Computed values

## AlBN2 in Cm, -1.5% biaxial strain in the (001) plane
r2SCAN+rVV10 results
volume per atom: 9 Å³ per atom

## SrMnInCl5 in C2/c
r2SCAN+U+rVV10 results
volume per atom: 31 Å³ per atom

## Si5C in I-4m2
DFT (r2SCAN) results
volume per atom: 16 Å³ per atom

## thortveitite-type Mn2As2O7
DFT (PBEsol) results
remark: not the ground state
volume per atom: 12 Å³ per atom
measured: volume 12.57 Å³/atom (295 K, diffraction)

## PdCuAl2 in Fm-3m, cubic
rSCAN results
volume per atom: 14 Å³ per atom

## TiRuGe in P-6m2
TPSS results
volume per atom: 15 Å³ per atom

## LaAg3Si2 in Cmmm, orthorhombic
PET-MAD-S 1.6 (machine-learned potential) results
volume per atom: 19 Å³ per atom

## ZnSiN2 in P3m1, trigonal, P = 6 GPa
PET-MAD-S 1.6 (machine-learned potential) results
volume per atom: 10 Å³ per atom

## Cr3Fe in Pm-3n
DFT (r2SCAN) results
volume per atom: 12 Å³ per atom

## TaNb2VN4 in Pmm2, orthorhombic, P = 9 GPa
PET-MAD-S 1.6 (machine-learned potential) results
volume per atom: 10 Å³ per atom

## SrNi5 in P6/mmm, hexagonal
DFT (r2SCAN) results
volume per atom: 14 Å³ per atom

## ordered Cr2Sn0.5Ge0.5N in P-6m2, hexagonal
DFT (r2SCAN) results
volume per atom: 13 Å³ per atom

## LaTi0.75Y0.25O3 in Pnma, random alloy
r2SCAN+U results
volume per atom: 13 Å³ per atom

## TaNb14Ir in Cmmm, orthorhombic
DFT (r2SCAN) results
volume per atom: 18 Å³ per atom

## Mn2Co21B6 in Fm-3m, cubic, under biaxial strain of +1.5% in the (001) plane
DFT (r2SCAN) results
remark: doubtful
volume per atom: 10 Å³ per atom

## MoPd9Au2 in P4/mmm, tetragonal
DFT (r2SCAN) results
volume per atom: 15 Å³ per atom

## LaC in I4/mmm, tetragonal
r2SCAN+rVV10 results
volume per atom: 20 Å³ per atom

## CI2Se4 in Pna2_1, orthorhombic
r2SCAN+rVV10 results
remark: doubtful: it relaxed to a cell whose proportions differ from the given one's by over 8%
volume per atom: 30 Å³ per atom

## Ba2SnTe3 in C2/c, -0.75% biaxial strain in the (001) plane
MACE-MPA-0 (machine-learned potential) results
volume per atom: 41 Å³ per atom

## Hf5ZrC6 in C2/m, monoclinic
DFT (r2SCAN) results
volume per atom: 13 Å³ per atom

## TiMo7 in P4/mmm, tetragonal, under biaxial strain of -3% in the (001) plane
PET-OMat-S (machine-learned potential) results
volume per atom: 15 Å³ per atom

## Nb2Mo5W5 in P2/c, 2 + 2 superlattice
hybrid DFT (HSE06) results
volume per atom: 16 Å³ per atom

## Ba2ZrTiO6 in Fm-3m
DFT (r2SCAN) results
volume per atom: 14 Å³ per atom

## Hf3NbPd2 in P4/mmm, tetragonal
DFT (r2SCAN) results
volume per atom: 19 Å³ per atom